First-principles data

| crystal | space group | system | experiment | theory | volume [Å³ per atom] |
|---|---|---|---|---|---|
| Sb4Te | P-3m1 | - | - | r2SCAN+D4 | 31.5 |
| VMo2B2 | Cmmm | - | - | DFT-r2SCAN | 10.9 |
| MgPtSm | P-62m | - | volume 21.82 Å³/atom (diffraction) | DFT-r2SCAN | 21.9 |
| AuCdCsTe2 | Cmme | - | - | r2SCAN+rVV10 | 35.7 |
| CoFeNi2 | P4/mmm | +2% biaxial strain in the (001) plane | - | MEAM (force field) | 11.5 |
| magnesium silicon phosphide (MgSiP2) | Pna2_1 | - | MgSiP2 (I-42d): volume 20.65 Å³/atom (diffraction) | PET-MAD-S 1.6 (machine-learned potential) | 21.1 |
| AlAsInSb | Pmmn | - | - | N12 | 21.6 |
| Al2AuPd3 | P2_1/m | - | - | DFT-r2SCAN | 14.8 |
| AgNb3O28Y12 | P2 | - | - | DFT-HSE06 | 13.1 |
| Ge2S3SeSn2 | Cm | +1% biaxial strain in the (001) plane | - | PET-OMat-S (machine-learned potential) | 24.6 |
| Al3GeLa2 | Pmm2 | - | - | r2SCAN+D3(BJ) | 24.2 |
| Cs2HgSiTe4 | P-1 | - | - | r2SCAN+rVV10 | 40.6 |